First-principles data

Formula	Symmetry	System	experiment	Theory	Remark	Top optical phonon [cm⁻¹]
ZnMoO4	#14	-1.5% biaxial strain in the (001) plane	unstrained ZnMoO4 (P2/c): highest zone-centre phonon 878 cm⁻¹ (powder, FT-Raman)	r2SCAN meta-GGA	without LO-TO splitting	1011
Co3AgC	#221	-	-	HSE06 hybrid DFT	doubtful; without LO-TO splitting	664
SrRuRhSi2	#119	-	-	PET-MAD-S 1.6 (machine-learned potential)	without LO-TO splitting	368
Pb4SnSTe4	#166	-	-	r2SCAN meta-GGA	without LO-TO splitting	184
MnPt5	Cmmm	+2% biaxial strain in the (010) plane	-	PET-OMat-S (machine-learned potential)	without LO-TO splitting	198
ZrGe	#63	on the lattice of ZrSi	-	r2SCAN meta-GGA	without LO-TO splitting	279
SnGeO3	#148	-	-	r2SCAN meta-GGA	without LO-TO splitting	882
BiSbTe	#62	-	-	r2SCAN+rVV10	without LO-TO splitting	173
MoRuIrO6	#156	+1% biaxial strain in the (0001) plane	-	PET-OMat-S (machine-learned potential)	without LO-TO splitting	595
MoAl2	Cmmm	on the lattice of TaAl2	-	HSE06 hybrid DFT	without LO-TO splitting	364
KNa2Au3SbP	#160	-0.8% biaxial strain in the (0001) plane	-	r2SCAN meta-GGA	without LO-TO splitting	328
NbCo3Si4	R3	-	-	HSE06 hybrid DFT	without LO-TO splitting	447
Sr2MnAs2	Cmc21	-	-	r2SCAN+rVV10	without LO-TO splitting	219
Ru2NiAl3	P4/mmm	-	-	DFT-LDA	without LO-TO splitting	374
Ca3GeSe4	#25	-	-	r2SCAN+rVV10	without LO-TO splitting	214
Y2Te3	#167	-	-	DFT (PBEsol)	without LO-TO splitting	185
SrAs	#187	-	-	r2SCAN+rVV10	without LO-TO splitting	178
TiPb	Cmcm	-	-	DFT (PBEsol)	without LO-TO splitting	247
BiCrNbO6	#35	-	-	r2SCAN+U	without LO-TO splitting	800
HfGeO4	Pmn21	-	-	DFT (PBEsol)	without LO-TO splitting	799
Li3AlSiO5	Pna21	-	-	r2SCAN meta-GGA	without LO-TO splitting	1059
K3Cu2NiF9	P-3m1	-	-	r2SCAN+U	has imaginary modes; without LO-TO splitting	512
CaSn2	P-3m1	+4.5% uniaxial strain along [11-20], other dimensions held	-	DFT (PBEsol)	without LO-TO splitting	157
Cr3Si	#223	-	-	r2SCAN meta-GGA	without LO-TO splitting	415
normal spinel MnGa2O4	-	-	-	PBEsol+U	without LO-TO splitting	682
MgCdCu2	Fm-3m	-	-	DFT (PBEsol)	without LO-TO splitting	257
Pd3Si	#221	-	-	MACE-MPA-0 (machine-learned potential)	without LO-TO splitting	240
CsInAl2I8	#148	-	-	r2SCAN+rVV10	without LO-TO splitting	350
Bi2OS2	#129	+6.75% shear strain between [001] and [100]	-	HSE06+D3	without LO-TO splitting	499
SrPtGe3	I4mm	-	-	SevenNet-0 (machine-learned potential)	without LO-TO splitting	192
Mg2Y	#139	-	-	DFT (PBEsol)	without LO-TO splitting	227
In4GaP3Bi2	#44	-	-	DFT (PBEsol)	without LO-TO splitting	298